Simulation summary

crystal  space group  system  functional  remark  result  measured
samarium scandium ruthenium silicide SmScRu2Si2  Pmn2_1, #31  -  DFT (r2SCAN)  -  average volume per atom 17 A^3/atom  -
Cu-Ag-Au compound CuAg5Au2  Pbam, #55  -  DFT (r2SCAN)  -  mean Bader effective charge QB of Cu 0.26 e; mean Bader effective charge QB of Ag 0.08 e; mean Bader effective charge QB of Au -0.34 e  -
GdCo2B2C  I4/mmm, #139  -  DFT (r2SCAN)  metallic, and in good metals electrons carry most of the heat  ratio of bulk modulus to shear modulus 2.16; P-wave velocity VP 6.18 km/s; shear wave velocity 3.30 km/s; mean sound speed 3.69 km/s; Debye temperature θD 496 K; minimum phonon thermal conductivity 1.4 W m⁻¹ K⁻¹  -
germanium monophosphide (GeP)  R-3m, #166  -  r²SCAN+rVV10  -  ρλ along the worst axis 457 ×10⁻¹⁶ Ω m²  -
barium gold indium oxide Ba2AuInO4  P4/mmm, #123  holes  HSE06 + SOC  -  (PF/τ)_max (600 K) 13 ×10¹⁰ W/(m K² s); (PF/τ)_max (900 K) 24 ×10¹⁰ W/(m K² s)  -
gold indium sulfide AuInS2  P6_3/mmc, #194  CB electrons  HSE06 + SOC  -  Seebeck coefficient (1e+18 cm⁻³ doping, 900 K) -529 μV K⁻¹; Seebeck coefficient (1e+19 cm⁻³ doping, 900 K) -338 μV K⁻¹; Seebeck coefficient (1e+20 cm⁻³ doping, 900 K) -184 μV K⁻¹  -
yttrium zinc carbide Y3ZnC  Pm-3m, #221  -  DFT (r2SCAN)  -  CIE 1976 lightness 73; CIELAB a* -1; CIELAB b* -9; chroma C* 9  -
NaNO2  Imm2  -  r²SCAN+rVV10  without LO-TO splitting  highest Γ-point phonon frequency 1367 cm⁻¹  highest zone-centre phonon = 1320 cm⁻¹ (ferroelectric, 298 K, nu1 internal mode, A1; only TO frequencies listed)
Nb-Fe-Co-Al compound NbFeCoAl  F-43m, #216  -  DFT (r2SCAN)  -  magnetic moment 0.0 μB per atom  -
rubidium yttrium plutonium oxide Rb3Y3PuO8  R-3m, #166  -  DFT (r2SCAN)  -  theoretical smallest direct gap 1.33 eV  -
Fe-Ru-Al compound Fe4RuAl5  P4/mmm, #123  -  r²SCAN + SOC  -  magneto-crystalline anisotropy energy density K_MCA 1.09 MJ/m³; anisotropy energy E_ani 0.22 meV per magnetic atom  -
Ba2OTe  P4/nmm, #129  -  HLE17  -  theoretical band gap Eg 2.7 eV  band gap = 2.93 eV (single crystal, optical absorption edge)
lithium barium titanium fluoride LiBaTiF6  C2/c, #15  -  r²SCAN+U  -  Ba quadrupolar coupling constant CQ (absolute value) 44.4 MHz; frequency of the uppermost Ba NQR line 22.7 MHz; electric field gradient (EFG) Vzz at titanium nuclei 8.97 ×10²¹ V/m²; asymmetry parameter of the electric field gradient at Ti 0.28; Ti quadrupolar coupling constant CQ (absolute value) 53.6 MHz; frequency of the uppermost Ti NQR line 11.4 MHz  -
Ir-Ag-Ga compound IrAgGa4  Cmmm, #65  Mössbauer signal from 193Ir nuclei  DFT (r2SCAN)  -  isomer shift (IS) at the Ir site relative to Ir metal -0.43 mm/s  -
cesium lithium tin sulfide CsLiSnS2  C2/m, #12  -  r²SCAN+rVV10 shifted to the HSE06 gap  -  theoretical blueshift of the absorption onset from the bandgap 0.66 eV; photon energy at which the direct absorption coefficient reaches 10 μm⁻¹ 3.23 eV; α_direct at λ = 589 nm 0.00 per μm; ideal solar cell efficiency for a 0.5 μm thick absorber with direct absorption only 8.9 %  -
silver chromium oxide Ag2CrO2  P-3m1, #164  -  DFT (r2SCAN)  -  m(Cr) 2.30 Bohr magnetons  -
Ta-Pd compound Ta6Pd7  R-3m, #166  -  EAM (force field)  -  average volume per atom 17 A^3/atom  -
AcAgOS  P4/nmm, #129  -  DFT (r2SCAN)  -  modulus of rigidity (G) 36.3 GPa; Young's modulus of elasticity 93.7 GPa; Poisson coefficient 0.29; crystallographic density Dx 7.91 g/cm³; bulk modulus −V(∂P/∂V) 72.5 GPa; elastic anisotropy index Aᵁ 0.35  -
zirconium nickel germanide Zr3Ni4Ge4  Immm, #71  applied [100]–[010] shear of +3%  SCAN+rVV10  -  theoretical band gap Eg 0.0 eV  -
C6H16BrN  P2_1, #4  -  r²SCAN+rVV10  -  modulus of rigidity (G) 5.0 GPa; Young's modulus of elasticity 13.2 GPa; Poisson coefficient 0.30; crystallographic density Dx 1.44 g/cm³; bulk modulus −V(∂P/∂V) 11.2 GPa; elastic anisotropy index Aᵁ 0.41  -
rubidium zinc indium oxide RbZnInO3  P2_1/m, #11  -  DFT (r2SCAN)  -  ΔE(VB1–VB2) 0.01 eV  -
A15 V3Ir  -  -  DFT (PBEsol)  -  average volume per atom 13 A^3/atom  volume = 13.70 Å³/atom (diffraction)
In2AlNSb2  P3m1, #156  -  PET-OMat-S (machine-learned potential)  -  elastic constant C44 16.48 GPa; polycrystalline Poisson's ratio ν (Hill average) 0.360; isotropic aggregate VP 3.508 km/s; vt (polycrystal) 1.639 km/s; Debye temperature from elastic constants 183.8 K  -
Sr4BiSe2I  P2/m, #10  -  r²SCAN+rVV10 shifted to the HSE06 gap  -  theoretical blueshift of the absorption onset from the bandgap 0.08 eV; photon energy at which the direct absorption coefficient reaches 10 μm⁻¹ 2.26 eV; α_direct at λ = 589 nm 7.3 per μm; ideal solar cell efficiency for a 0.5 μm thick absorber with direct absorption only 16.5 %  -
La-Ru-Pd compound La3RuPd  P-1, #2  -  DFT (r2SCAN)  -  stiffness matrix element C45 -2.7 GPa; stiffness matrix element C46 -2.3 GPa; stiffness matrix element C56 0.3 GPa  -
tetragonal Na3PS4  P-421c  -  HSEsol  -  theoretical smallest direct gap 3.31 eV  band gap = 4.05 eV (powder, UV-vis diffuse reflectance)
cubic strontium titanium trioxide  -  -  r²SCAN+rVV10  -  a-axis length 3.897 angstrom  a = 3.905 Å
Cu3AsS4  Fmm2, #42  -  DFT (PBEsol)  doubtful: it relaxed to a cell whose proportions differ from the given one's by over 8%  average volume per atom 18 A^3/atom  Cu3AsS4 (Pmn21): volume = 18.37 Å³/atom (diffraction)
C14H6Dy2K2O18  P-1, #2  -  r²SCAN+rVV10  -  modulus of rigidity (G) 17.6 GPa; Young's modulus of elasticity 45.6 GPa; Poisson coefficient 0.30; crystallographic density Dx 3.01 g/cm³; bulk modulus −V(∂P/∂V) 34.4 GPa; elastic anisotropy index Aᵁ 2.3  -
rubidium bismuth indium iodide RbBiIn2I6  R3, #146  -  DFT (PBEsol)  -  crystallographic density Dx 4.621 g/cm³; nearest-neighbor distance averaged over all atoms 3.185 angstrom; a-axis length 8.385 angstrom; unit cell dimension c 22.76 angstrom; mean distance d_avg of the 6 nearest atoms from the Bi site 3.086 angstrom  -
MnFeCoNi5  Amm2  -  HSEsol  -  magnetic moment 1.6 μB per atom  -
Hf0.1818Si0.1818N0.1818O0.4545 glass  -  silicon-on-oxygen antisite defect, ⟨…⟩ over sites  hybrid DFT (HSE06)  this method failed its lab check in oxides; a learned potential made the glass  U_eff = E(q+1) + E(q−1) − 2E(q) at q = +1 -0.72 eV; U_eff = E(q+1) + E(q−1) − 2E(q) at q = 0 1.12 eV; U_eff = E(q+1) + E(q−1) − 2E(q) at q = -1 -0.07 eV  -